Computed values

When AlB2N2P in I-4m2, No. 119 is calculated with DFT (PBEsol), the lowest optical phonon at the zone centre (negative if imaginary) is 277.8 cm⁻¹.

We ran r2SCAN meta-GGA on Ta4NbC5 in P-6m2, No. 187 and found that its lowest optical phonon at the zone centre (negative if imaginary) is 41.36 cm⁻¹.

When B2 PdCu in Pm-3m (-2% uniaxial strain along [110]) is calculated with DFT (PBEsol), the lowest optical phonon at the zone centre (negative if imaginary) is 215.2 cm⁻¹.

When KInSe2 in I4/mcm is calculated with PET-OMAD-S (machine-learned potential), the lowest optical phonon at the zone centre (negative if imaginary) is 62.32 cm⁻¹, the mean lattice thermal conductivity at 300 K is 1.651 W/(m K), the lattice thermal conductivity across the c axis at 300 K is 0.828 W/(m K), the lattice thermal conductivity along the c axis at 300 K is 3.298 W/(m K) and the mean lattice thermal conductivity at 300 K with a single isotope of each element is 1.667 W/(m K).

When hexagonal tungsten carbide (+3% biaxial strain parallel to (0001)) is calculated with DFT (PBEsol), the lowest optical phonon at the zone centre (negative if imaginary) is 553.2 cm⁻¹, the resistivity from phonons at 300 K (in the basal plane) is 11.72 μΩ cm, the resistivity from phonons at 300 K (along c) is 18.75 μΩ cm, the electron-phonon coupling constant λ is 0.172 and the electrons' mean free path at 300 K is 19.36 nm. In experiments on unstrained WC (WC type, P-6m2), the resistivity is 19.2 μΩ cm. In experiments on unstrained WC (hexagonal, P-6m2), the resistivity is 20 μΩ cm (293 K).

When CaF2-type platinum dialuminide (+1.5% biaxial strain parallel to (110)) is calculated with DFT (PBEsol), the lowest optical phonon at the zone centre (negative if imaginary) is 226.7 cm⁻¹, the electron-phonon coupling constant λ is 0.413 and the electrons' mean free path at 300 K is 13.10 nm.

When AlCd2 in I4/mmm, No. 139 is calculated with DFT (PBEsol), the lowest optical phonon at the zone centre (negative if imaginary) is 89.60 cm⁻¹.

We ran DFT (PBEsol) on HfNbC2 in I41/amd, No. 141 and found that its lowest optical phonon at the zone centre (negative if imaginary) is 173.7 cm⁻¹, its resistivity from phonons at 300 K (in the basal plane) is 18.39 μΩ cm, its resistivity from phonons at 300 K (along c) is 31.40 μΩ cm, its electron-phonon coupling constant λ is 0.522 and its electrons' mean free path at 300 K is 6.051 nm.

When Ru2RhPt in P4mm is calculated with PET-MAD-S 1.6 (machine-learned potential), the lowest optical phonon at the zone centre (negative if imaginary) is 104.0 cm⁻¹.

We ran DFT (PBEsol) on Ti2NbVN4 in Cmmm, No. 65 and found that its lowest optical phonon at the zone centre (negative if imaginary) is 108.0 cm⁻¹.

We ran DFT-LDA on B2 RuGa (+2% biaxial (110) strain at constant perpendicular cell length) and found that its lowest optical phonon at the zone centre (negative if imaginary) is 188.8 cm⁻¹.

We ran DFT (PBEsol) on alpha-Ti in P63/mmc (-0.8% biaxial strain in the (0001) plane) and found that its lowest optical phonon at the zone centre (negative if imaginary) is 125.1 cm⁻¹, its resistivity from phonons at 300 K (in the basal plane) is 46.92 μΩ cm, its resistivity from phonons at 300 K (along c) is 43.56 μΩ cm, its electron-phonon coupling constant λ is 0.558 and its electrons' mean free path at 300 K is 2.829 nm. In experiments on unstrained Ti (P63/mmc), the electron–phonon coupling constant is 0.38 (empirical, from tunnelling, Tc and specific heat). In experiments on unstrained Ti (hexagonal, P63/mmc), the resistivity is 45.4 μΩ cm (single crystal, in the basal plane, 298 K) and the resistivity is 48 μΩ cm (single crystal, along c, 298 K).

We ran PET-MAD-S 1.6 (machine-learned potential) on CdPbSe2 in P-4m2, No. 115 and found that its lowest optical phonon at the zone centre (negative if imaginary) is 24.77 cm⁻¹.

We ran DFT (PBEsol) on antifluorite magnesium silicide (+0.5% biaxial strain parallel to (110)) and found that its lowest optical phonon at the zone centre (negative if imaginary) is 253.5 cm⁻¹.

We ran EAM (force field) on MgAgCu in Imma and found that its lowest optical phonon at the zone centre (negative if imaginary) is -34.47 cm⁻¹.

We ran EAM (force field) on L11 PtCu (uniaxial strain ε = +4.5% along [0001]) and found that its lowest optical phonon at the zone centre (negative if imaginary) is 77.56 cm⁻¹.

We ran DFT (PBEsol) on CrB-type calcium monosilicide (+0.8% biaxial strain parallel to (001)) and found that its lowest optical phonon at the zone centre (negative if imaginary) is 145.6 cm⁻¹, its electron-phonon coupling constant λ is 0.266 and its electrons' mean free path at 300 K is 8.344 nm.

When RbScRu2O6 in I-42m, No. 121 is calculated with SevenNet-l3i5 (machine-learned potential), the lowest optical phonon at the zone centre (negative if imaginary) is -173.9 cm⁻¹.

When CdCSe3 in R-3c, No. 167 is calculated with DFT (PBEsol), the lowest optical phonon at the zone centre (negative if imaginary) is -54.19 cm⁻¹.

We ran DFT (PBEsol) on calcite-type scandium borate and found that its lowest optical phonon at the zone centre (negative if imaginary) is 175.2 cm⁻¹, its mean lattice thermal conductivity at 300 K is 15.15 W/(m K), its lattice thermal conductivity across the c axis at 300 K is 15.68 W/(m K), its lattice thermal conductivity along the c axis at 300 K is 14.08 W/(m K) and its mean lattice thermal conductivity at 300 K with a single isotope of each element is 15.28 W/(m K). As measured, ScBO3 (R-3c) has a thermal conductivity of 23 W/(m K) (along c, 300 K, absolute steady-state longitudinal heat flow).

We ran GFN1-xTB (tight binding) on hexagonal boron nitride (uniaxial strain ε = +1% along [1-100]) and found that its lowest optical phonon at the zone centre (negative if imaginary) is 17.78 cm⁻¹.

We ran rigid-ion Morse (force field) on MgCo4O5 in I-4, No. 82 and found that its lowest optical phonon at the zone centre (negative if imaginary) is 161.0 cm⁻¹.

When potassium peroxide (KO) in P63/mmc, No. 194 is calculated with PET-OMAD-S (machine-learned potential), the lowest optical phonon at the zone centre (negative if imaginary) is 80.06 cm⁻¹.

We ran r2SCAN meta-GGA on TaNbC2 in P4/mmm, No. 123 and found that its lowest optical phonon at the zone centre (negative if imaginary) is 178.8 cm⁻¹.

We ran DFT (PBE) on magnesium iron hydride (Mg2FeH6) in Fm-3m, No. 225 and found that its lowest optical phonon at the zone centre (negative if imaginary) is 208.0 cm⁻¹.

When Si3HfCN3 in P4mm, No. 99 is calculated with SevenNet-0 (machine-learned potential), the lowest optical phonon at the zone centre (negative if imaginary) is -432.7 cm⁻¹.

When gallium (Ga) in Cmce, No. 64 (at 20 GPa) is calculated with r2SCAN meta-GGA, the lowest optical phonon at the zone centre (negative if imaginary) is 99.59 cm⁻¹.

We ran DFT (PBEsol) on zirconia (ZrO2) in P42/nmc, No. 137 (at 7.5 GPa) and found that its lowest optical phonon at the zone centre (negative if imaginary) is 147.2 cm⁻¹, its mean lattice thermal conductivity at 300 K is 9.193 W/(m K), its lattice thermal conductivity across the c axis at 300 K is 10.22 W/(m K), its lattice thermal conductivity along the c axis at 300 K is 7.134 W/(m K) and its mean lattice thermal conductivity at 300 K with a single isotope of each element is 9.248 W/(m K). When ZrO2 (tetragonal (Y-TZP), P42/nmc) at ambient pressure is measured, the thermal conductivity is 3 W/(m K) (ceramic, yttria-stabilised). When ZrO2 (tetragonal, P42/nmc) at ambient pressure is measured, the thermal conductivity is 2.5 W/(m K) (ceramic, 293 K, Y2O3-stabilised (Y-TZP)).

We ran DFT (PBE) on hcp magnesium (+1% biaxial strain parallel to (0001)) and found that its lowest optical phonon at the zone centre (negative if imaginary) is 157.6 cm⁻¹.

We ran DFT-LDA on YAlN2 in P3m1, No. 156 and found that its lowest optical phonon at the zone centre (negative if imaginary) is 170.9 cm⁻¹, its mean electronic relative permittivity is 6.229, its long-wavelength refractive index (mean over directions) is 2.496 and its birefringence (extraordinary less ordinary index) is -0.143.

We ran DFT (PBEsol) on InBN2 in P-4m2, No. 115 (-2% biaxial strain parallel to (001)) and found that its lowest optical phonon at the zone centre (negative if imaginary) is 239.7 cm⁻¹.

When Au2AgSn in P-6m2, No. 187 is calculated with PET-OMat-S (machine-learned potential), the lowest optical phonon at the zone centre (negative if imaginary) is 69.37 cm⁻¹.